DFT results

We ran r2SCAN+rVV10 on Na2BeF4 in R3 and found that its calculated minimum vertical gap between the valence and conduction bands is 6.54 eV.
When HgMgS2 in R3m is calculated with DFT (LDA), the formation enthalpy is -0.9 eV atom⁻¹.
We ran r2SCAN+rVV10 on KNaPb2Se3 in P-1, #2 and found that its formation enthalpy is -0.9 eV atom⁻¹.
We ran r2SCAN+rVV10 on LiH5TeO6 in P1 (no spin) and found that its formation enthalpy is -1.2 eV atom⁻¹.
When KCu4Te3Se in R-3m, #166 is calculated with DFT (r2SCAN), the formation enthalpy is -0.3 eV atom⁻¹.
When alpha-GeTe in R3m is calculated with DFT (PBEsol), the stiffness matrix element C33 is 56.40 GPa, the stiffness matrix element C44 is 41.11 GPa, the Poisson's ratio νH in the Hill approximation is 0.199, the longitudinal wave speed cL in a polycrystal is 3.731 km/s, the transverse sound velocity vt of the polycrystalline aggregate is 2.288 km/s and the Debye temperature from elastic constants is 253.2 K. Experimentally, it has a Poisson's ratio of 0.27 (resonant ultrasound spectroscopy at room temperature), a longitudinal speed of sound of 2.98 km/s (polycrystal, 300 K, resonant ultrasound), a transverse speed of sound of 1.74 km/s (polycrystal, 300 K, resonant ultrasound) and a Debye temperature of 205 K (trigonal, distorted NaCl, calorimetric, 3-D Debye fit to heat capacity, 50 K to room temperature).
We ran DFT (PBEsol) on TiOS in P213, #198 and found that its electron effective mass is 1.07 mₑ.
When cubic GaP (under an applied pressure of 4 GPa) is calculated with GW (G0W0 from PBE), the calculated direct gap Eg,dir is 3.056 eV. In experiments on GaP (F-43m) at ambient pressure, the smallest direct gap is 2.78 eV (E0 end point of the alloy series).
When Li3Ca4RhN4 in Pm, #6 is calculated with DFT (r2SCAN), the formation enthalpy is -0.6 eV atom⁻¹.
When TiCrAs in P-62m, #189 is calculated with DFT (r2SCAN), the density is 6.48 g/cm^3, the decomposition energy (negative if stable) is 82 meV atom⁻¹, the cohesive energy is 4.31 eV atom⁻¹ and the total DOS at the Fermi energy is 0.68 per eV per atom.
When Cs3Li2F5 in I4/mmm is calculated with DFT (r2SCAN), the formation enthalpy is -2.9 eV atom⁻¹.
We ran DFT (r2SCAN) on ZrMnFeRh5 in P4/mmm, #123 and found that its density is 10.36 g/cm^3, its decomposition energy (negative if stable) is 76 meV atom⁻¹, its cohesive energy is 5.57 eV atom⁻¹ and its total DOS at the Fermi energy is 0.87 per eV per atom.
When ScAlAs2 in P3m1, #156 is calculated with DFT (PBEsol) (remark: without LO-TO splitting), the ω_max(Γ) is 325 cm⁻¹.
When Mg3As2 in I-42d, #122 is calculated with the Wannier-Mott model (on r2SCAN's masses and permittivity), the Wannier-Mott exciton radius is 22.0 Å and the Wannier-Mott exciton binding energy is 0.046 eV.
We ran DD-r2SCANH with spin-orbit coupling on InTeCl in Pnnm, #58 and found that its calculated Eg is 2.8 eV.
We ran DFT (r2SCAN) on cubic perovskite SrCuO3 and found that its density is 5.88 g/cm^3, its decomposition energy (negative if stable) is 128 meV atom⁻¹, its cohesive energy is 4.37 eV atom⁻¹ and its total DOS at the Fermi energy is 0.51 per eV per atom.
When AlSb with Ge impurities at 10^18 cm⁻³, grown at 800 °C under conditions corresponding to 0.5 on a scale from anion-poor (0) to anion-rich (1) is calculated with VASP (PBEsol with hybrid band edges), the log₁₀(p/cm⁻³) is 17.89, the log₁₀ solid solubility (cm⁻³) is 19.93 and the dopant supersaturation is -0.545 eV.
We ran r2SCAN+rVV10 on ZnBe2(BO3)2 in P-1 (remark: without LO-TO splitting) and found that its ω_max(Γ) is 1316 cm⁻¹.
When β-Zn2P2O7 is calculated with hybrid DFT (HSE06), the calculated minimum vertical gap between the valence and conduction bands is 6.46 eV and the density is 4.23 g/cm^3. In experiments on Zn2P2O7 (α, C2/c), the density is 4.13 g/cm³ (single crystal, X-ray density, X-ray diffraction).
We ran revPBE on nickeline (NiAs) and found that its average volume per atom is 15 A^3/atom. In experiments on it, the volume is 14.07 Å³/atom (diffraction).
We ran TPSS on Zr2ScB6 in R-3m and found that its mean density of states in a window of roughly ±0.4 eV centred on EF is 0.181 states/eV per atom.
When K2Mg2TeO6 in P63/mcm is calculated with r2SCAN+rVV10, the net magnetization is 0.0 μ_B/atom.
When AuSn3 in Pm-3m, #221 is calculated with DFT (PBE), the Poisson's ratio νH in the Hill approximation is 0.446.
When Sr3Mg2Au2Te2 in R-3m, #166 is calculated with r2SCAN+rVV10, for the best-conducting or the mean polarisation, the photon energy for an interband contribution of 1 to the imaginary permittivity (light polarized along the best-conducting direction or polarization-averaged) is 0.36 eV and the energy of the first plasmon for the polarisation of highest conductivity or averaged over polarisations is 10.07 eV.